Formula & Symmetry & System & Functional & Remark & Result & experimental value \\
\hline
trigonal CsSc3Bi2Te2 & No. 156 & - & PBEsol & - & room-temperature resistivity 54.9 μΩ·cm & - \\
Cd6S2Se3Te & P3m1 & - & PET-MAD-S 1.6 (machine-learned potential) & - & wavenumber of the lowest-lying optical phonon at the Brillouin zone centre (negative if imaginary) 21.56 cm⁻¹ & - \\
tetragonal BaSrZrTiO6 & No. 129 & - & HSEsol & - & calculated E_g 3.80 eV & - \\
CuAu-ordered Ga0.5Al0.5N & - & - & PBEsol on HSE06 bands+SOC & - & in-plane (ab) hole mobility at 300 K 67.29 cm²/(V s); hole mobility μ_h along [001] at 300 K 55.10 cm²/(V s); mean mobility of holes parallel to the strained plane at 300 K 67.29 cm²/(V s); out-of-plane hole mobility at 300 K (normal to the strain plane) 55.10 cm²/(V s) & Ga0.5Al0.5N (alloy, wurtzite, P63mc): hole mobility 2.7 cm²/(V s) (film, 2.2e+17 carriers per cm³, p-type, Mg-doped, on AlN/sapphire template) \\
cubic W3Cu & No. 221 & - & LDA & - & E_form 0.28 eV per atom & - \\
ZrCl4 & C2/m & - & r2SCAN, of the electrons alone & - & birefringence 0.259; refraction index 1.887 & - \\
Ag & Fm-3m & -1% biaxial strain in the (001) plane & EAM (force field) & - & strain energy per atom 1.058 meV per atom; mean biaxial stress (tension positive) -1.025 GPa & - \\
monoclinic NbMoS4 & No. 12 & ultrathin sheet, 1-layer slab & LDA & - & cleaving energy 0.35 J/m² & - \\
monoclinic TlBiO2 & No. 15 & - & HSE06+D3 & - & cell volume per atom 19.9 Å3/atom & - \\
hexagonal TiNb3S6 & No. 182 & - & r2SCAN & - & cell volume per atom 18.2 Å3/atom & - \\
beta-Li3Sb & - & -0.75% axial strain in the [111] direction & r2SCAN & - & cell volume per atom 17.3 Å3/atom & unstrained Li3Sb (Fm-3m): volume 17.75 Å³/atom (diffraction) \\
tetragonal ScNbCo2Sb2 & No. 122 & - & PBE & - & ρ 7.64 g/cm³; E_hull (compound itself excluded from the hull) -173 meV per atom; cohesive energy of the solid 5.05 eV per atom & - \\
hcp Y & - & - & r2SCAN & - & density of states N(E) averaged over approximately E_F ± 0.2 eV 1.861 states/eV per atom; average band velocity magnitude at E_F 2.807 10⁵ m/s & - \\
trigonal VMoC & No. 156 & - & PET-OMat-S (machine-learned potential) & - & C44 84.05 GPa; Hill-averaged Poisson ratio 0.288; isotropic aggregate V_P 7.214 km/s; transverse sound velocity v_t of the polycrystalline aggregate 3.934 km/s; Debye temperature from elastic wave velocities 574.3 K & - \\
half-Heusler LuNiBi & F-43m & - & MS2 & doubtful: the gap is so narrow that the bands may be crossed or inverted & calculated E_g 0.13 eV & - \\
ErMg2 Laves phase & - & - & PBE & - & E_form -0.06 eV per atom & - \\
tetragonal TiWO4 & No. 113 & superlattice period 2 + 2 & PBE+D3(BJ)-ATM & - & E_form -2.43 eV per atom & - \\
tetragonal Ta5WPt2 & No. 115 & - & PBE & - & cell volume per atom 17.2 Å3/atom & - \\
6H-SiC & No. 186 & +3% [0001] uniaxial strain, lateral dimensions fixed & PBE & - & reciprocal of the direction-averaged inverse hole effective mass 0.717 m_0 & unstrained SiC (6H, P63mc): hole mass 1 m_e \\
zinc-blende BeSe & - & external pressure of 8 GPa & HSE06+D3(BJ) & - & calculated E_g^dir 5.979 eV & BeSe (zincblende, F-43m) at ambient pressure: smallest direct gap 5.5 eV (direct gap at zone centre) \\
CdCl2-type CoCl2 & No. 166 & - & r2SCAN+rVV10 & - & E_exf per unit area 13.9 meV Å⁻² & - \\
cubic ZrTc2 & No. 227 & - & r2SCAN & - & cell volume per atom 17.0 Å3/atom & ZrTc2 (P63/mmc): volume 17.01 Å³/atom (diffraction) \\
hexagonal HfS2 & No. 194 & ultrathin sheet, 4L & rVV10 & - & cleaving energy 0.38 J/m² & - \\
cubic ordered ScSb0.25P0.75 & No. 221 & - & PET-OMAD-S (machine-learned potential) & - & transverse sound velocity v_t of the polycrystalline aggregate 3.518 km/s; Debye temperature from elastic wave velocities 430.9 K & - \\
trigonal ordered In0.5Al0.5P & No. 156 & - & PET-MAD-S 1.6+D3(BJ) (machine-learned potential) & - & cell volume per atom 22.7 Å3/atom & - \\
cubic AgPb3 & No. 221 & - & TPSS & doubtful: the cell and its end members may not have kept one structure & enthalpy of mixing ΔH_mix with respect to pure Fm-3m lead and Fm-3m silver 100.5 meV per atom & - \\
Mo & Im-3m & at 15 GPa & PBEsol & doubtful & electron-phonon coupling constant λ 0.412 & Mo (Im-3m) at ambient pressure: electron–phonon coupling constant 0.41 (by McMillan's formula, inverted McMillan formula from Tc and the Debye temperature) \\
rhombohedral TaBe3 & No. 166 & - & r2SCAN & - & ρ 8.32 g/cm³; E_hull (compound itself excluded from the hull) -54 meV per atom; cohesive energy of the solid 5.10 eV per atom; electronic density of states at the Fermi level N(E_F) 0.25 per eV per atom & density 8.345 g/cm³ (X-ray density) \\
tetragonal Mg2Ga5 & No. 139 & - & r2SCAN & - & ρ 5.09 g/cm³; E_hull (compound itself excluded from the hull) -10 meV per atom; cohesive energy of the solid 2.65 eV per atom; electronic density of states at the Fermi level N(E_F) 0.23 per eV per atom & - \\
tetragonal Np2Ir2Si & No. 139 & - & r2SCAN & - & net magnetic moment μ 0.00 Bohr magnetons per atom & - \\
hexagonal Zr2Ni3Pt3 & No. 187 & - & r2SCAN & - & calculated E_g 0.00 eV & - \\
NiSc4BN4 & P4/nmm & - & PBE & - & net magnetic moment μ 0.00 Bohr magnetons per atom & - \\